DFT results

Formula & Symmetry & Functional & Result & experiment \\
\hline
Sc$_{2}$In$_{3}$B$_{2}$N$_{7}$ & #107 & DFT (PBEsol) & DOS within ~0.4 eV of E$_{F}$ 0.281 states/eV per atom & - \\
thallium indium sulfide-II & - & DD-r²SCANH with spin-orbit coupling & calculated E$_{gap}$ 1.36 eV & TlInS2 (layered, C2/c): band gap = 2.28 eV (fundamental absorption edge) \\
TlMgSbI$_{6}$ & #149 & r²SCAN+rVV10 & atomic volume 41.3 Å^3/atom & - \\
CuSO3 & C2/m & r²SCAN+rVV10 & AFM ordering temperature (T$_{N}$) 86 K; mean-field ordering temperature 166 K; Curie–Weiss temperature -75 K; magnon band width 109 meV; largest spin-wave velocity 26 km/s; lowest magnon propagation speed 7.4 km/s & - \\